Computed values

We ran r²SCAN on the barium rhodium germanide BaRh3Ge2 in P6/mmm, No. 191 and found that its theoretical band gap is 0.0 eV.
When alpha-lead orthovanadate is calculated with HSE06, the theoretical band gap is 4.1 eV.
Measurements on KYS2 (R-3m) find an optical gap of 4.01 eV (at room temperature, from photoluminescence excitation spectra, on an Eu-doped single crystal). We ran PBEsol on KYS2 in R-3m and found that its theoretical band gap is 2.2 eV.
We ran HSE06 on intermetallic Ca2PdNiZn in Imm2, No. 44 and found that its theoretical band gap is 0.0 eV.
When unstrained C18H10Cl2O2S2 (P-1) is measured, the optical gap is 2.08 eV (295 K, optical spectroscopy). When C18H10Cl2O2S2 in P-1, No. 2 (ε = +1.5% along [100], all other strain components zero) is calculated with rVV10, the theoretical band gap is 1.2 eV.
We ran HSE06 on the rubidium silver iodide RbAg3I6 in Cmmm, No. 65 and found that its theoretical band gap is 0.0 eV.
We ran PBE0 on C7H6N4O in P-1, No. 2 and found that its theoretical band gap is 3.6 eV.
When intermetallic La2Cu3Zn4Ga in P-4m2, No. 115 is calculated with r²SCAN, the theoretical band gap is 0.0 eV.
When Ag3GeF7 in Cm, No. 8 is calculated with HSE06, the theoretical band gap is 2.6 eV.
When CdAl4As4S in R3m, No. 160 (under biaxial strain of +1% in the (10-10) plane, other dimensions fixed) is calculated with r2SCAN0, the theoretical band gap is 3.1 eV.
We ran TASK on the beryllium cadmium lead phosphide BeCdPb2P4 in I-4, No. 82 and found that its theoretical band gap is 0.3 eV.
We ran HSE06 on K3H2I in P-3m1, No. 164 and found that its theoretical band gap is 4.5 eV.
We ran optB88-vdW on Zn2SnSiAs4 in I-42m, No. 121 and found that its theoretical band gap is 0.0 eV.
We ran PBEsol on HfNbSeTe3 in Pm and found that its theoretical band gap is 0.0 eV.
We ran r²SCAN on the silver zirconium sulfide AgZr2S4 in Fd-3m, No. 227 and found that its theoretical band gap is 0.0 eV.
When In2SnTeO8(010) surface in Cmmm, No. 65 (d_slab = 3.5 Å) is calculated with r2SCAN+D3(BJ), the theoretical band gap is 1.4 eV.
When the francium thallium vanadium fluoride Fr2TlVF6 in R-3m, No. 166 is calculated with HSE06, the theoretical band gap is 3.7 eV.
In experiments on BaO (Fm-3m), the band gap is 4.2 eV (single crystal). When barium oxide in P4/nmm, No. 129 is calculated with HSE06, the theoretical band gap is 4.8 eV.
We ran r²SCAN on Cs3PuF7 in Cm and found that its theoretical band gap is 1.7 eV.
When FeVSb2O8F2 in P-1, No. 2 (with the lattice vectors of FeVP2O8F2) is calculated with PBEsol, the theoretical band gap is 0.0 eV.
When the molybdenum beryllium carbide Mo2Be6C5 in R-3m, No. 166 is calculated with HSE06, the theoretical band gap is 0.4 eV.
When Sc5SeS4 in Immm (-0.5% uniaxial strain along [100]) is calculated with PBEsol, the theoretical band gap is 0.0 eV.
In experiments on In2O3 (Ia-3), the band gap is 2.93 eV (bixbyite). We ran PBEsol on bixbyite indium oxide and found that its theoretical band gap is 1.1 eV.
We ran HSE06 on a chemically disordered alloy of GdxY1−xTaO4 (x = 0.875) in C2/c, No. 15 and found that its theoretical band gap is 5.7 eV.
When Sr2Pd5As4 in Fmmm is calculated with r²SCAN, the theoretical band gap is 0.0 eV.
When the sodium palladium sulfide Na2PdS2 in Immm, No. 71 is calculated with CAM-B3LYP, the theoretical band gap is 4.4 eV.
We ran HSEsol on NaLaTi2O6 in P4/mmm (-0.8% uniaxial strain along [110]) and found that its theoretical band gap is 3.4 eV.
Measurements on Mg3CdTe4 (alloy, F-43m) find a band gap of 2.8 eV (film). We ran HSEsol on the magnesium cadmium telluride Mg3CdTe4 in P-43m, No. 215 and found that its theoretical band gap is 2.7 eV.
We ran HISS on C34H44 in P-1 (at 0.5 GPa) and found that its theoretical band gap is 2.3 eV.
We ran PBEsol on Cd2SSe in P-4m2 and found that its theoretical band gap is 0.7 eV.
When Pb3STe2 in Immm (+3% biaxial strain in the (010) plane) is calculated with HSE06, the theoretical band gap is 1.0 eV.
We ran HSE06 on the barium calcium hafnium oxide BaCaHf2O6 in Imm2, No. 44 and found that its theoretical band gap is 5.7 eV.